Calculated properties

- triclinic I8NW2 in No. 2: r2SCAN+U+rVV10 energy above hull 105 meV/atom, states at Fermi level 0.24 per eV per atom, unenhanced Sommerfeld coefficient 6.2 mJ/(mol K²), density 6.14 g/cm³, states at Fermi level with spin-orbit coupling 0.28 per eV per atom
- CuAu-ordered CuInS2: GGA-PBEsol lowest optical phonon at the zone centre (negative if imaginary) 65.30 cm⁻¹, mean linear thermal expansion coefficient at 300 K 6.942 10⁻⁶/K, mean Grüneisen parameter at 300 K 0.872, heat capacity at constant pressure at 300 K 91.92 J/(mol K), entropy at 298.15 K 132.32 J/(mol K)
- orthorhombic CoGeMn2 in No. 44: r²SCAN vibrational entropy (50 K) 8.4 J/(mol K), vibrational entropy (100 K) 36.4 J/(mol K), vibrational entropy (200 K) 88.0 J/(mol K), vibrational entropy (298 K) 124.0 J/(mol K), vibrational entropy (600 K) 191.2 J/(mol K), vibrational entropy (1000 K) 241.6 J/(mol K)
- orthorhombic P5Tl in No. 26: r²SCAN isochoric heat capacity (50 K) 41.4 J/(mol K), isochoric heat capacity (100 K) 70.8 J/(mol K), isochoric heat capacity (200 K) 111.0 J/(mol K), isochoric heat capacity (298 K) 129.0 J/(mol K), isochoric heat capacity (600 K) 144.0 J/(mol K), isochoric heat capacity (1000 K) 147.6 J/(mol K)
- orthorhombic O2Si in No. 21: r²SCAN isochoric heat capacity (50 K) 7.2 J/(mol K), isochoric heat capacity (100 K) 16.5 J/(mol K), isochoric heat capacity (200 K) 33.0 J/(mol K), isochoric heat capacity (298 K) 44.1 J/(mol K), isochoric heat capacity (600 K) 62.1 J/(mol K), isochoric heat capacity (1000 K) 69.6 J/(mol K) [lab value: O2Si (amorphous, vitreous silica): heat capacity 44.4 J/(mol K) (300 K)]
- EuPtIn in Pnma: r²SCAN energy above hull 0.0 meV/atom, cohesive energy 4.39 eV/atom, states at Fermi level 0.86 per eV per atom, unenhanced Sommerfeld coefficient 6.06 mJ/(mol K²), density 10.95 g/cm³, formation energy with spin-orbit coupling -0.952 eV/atom
- hexagonal Cu9Mn3P7Tb2 in No. 174: r²SCAN energy above hull 0.0 meV/atom, states at Fermi level 0.08 per eV per atom, unenhanced Sommerfeld coefficient 4.0 mJ/(mol K²), density 7.10 g/cm³, net moment without 4f moments 4.83 μB per formula unit
- delafossite CoO2Pd: PBEsol+DMFT electronic heat capacity coefficient γ 1.436 mJ/(mol K²) [lab value: Sommerfeld coefficient 1.28 mJ/(mol K²)]
- tetragonal Ca2LaNSi in No. 123: r²SCAN energy above hull 0.0 meV/atom, cohesive energy 4.48 eV/atom, states at Fermi level 0.02 per eV per atom, unenhanced Sommerfeld coefficient 0.30 mJ/(mol K²), density 3.77 g/cm³
- GeAsTe glass (atomic ratio Ge:As:Te = 15:21:64): r2SCAN+rVV10 (remark: a learned potential made the glass) vibrational entropy at 300 K 5.64 k_B per atom, zero-point energy 20.7 meV/atom
- tetragonal AuGa10La2 in No. 139: r²SCAN energy above hull 0.0 meV/atom, cohesive energy 3.56 eV/atom, states at Fermi level 0.25 per eV per atom, unenhanced Sommerfeld coefficient 7.7 mJ/(mol K²), density 7.49 g/cm³, formation energy with spin-orbit coupling -0.518 eV/atom
- monoclinic Au2BiIn2Ni2Sb in No. 6: PBEsol+DMFT electronic heat capacity coefficient γ 12.752 mJ/(mol K²)
- orthorhombic ordered Sn0.5Ge0.5O2 in No. 65: r²SCAN lowest optical phonon at the zone centre (negative if imaginary) 133.1 cm⁻¹, mean linear thermal expansion coefficient at 300 K 4.082 10⁻⁶/K, mean Grüneisen parameter at 300 K 1.004, heat capacity at constant pressure at 300 K 53.64 J/(mol K), entropy at 298.15 K 47.55 J/(mol K)
- tetragonal YZn3Zr2 in No. 123: r²SCAN energy above hull 23 meV/atom, cohesive energy 3.64 eV/atom, states at Fermi level 0.58 per eV per atom, unenhanced Sommerfeld coefficient 8.16 mJ/(mol K²), density 6.60 g/cm³
- tetragonal AlMn2V in No. 139: PBEsol+DMFT electronic heat capacity coefficient γ 38.012 mJ/(mol K²)
- Sc2MgRh in Immm: r²SCAN energy above hull 88 meV/atom, cohesive energy 4.27 eV/atom, states at Fermi level 0.50 per eV per atom, unenhanced Sommerfeld coefficient 4.68 mJ/(mol K²), density 4.53 g/cm³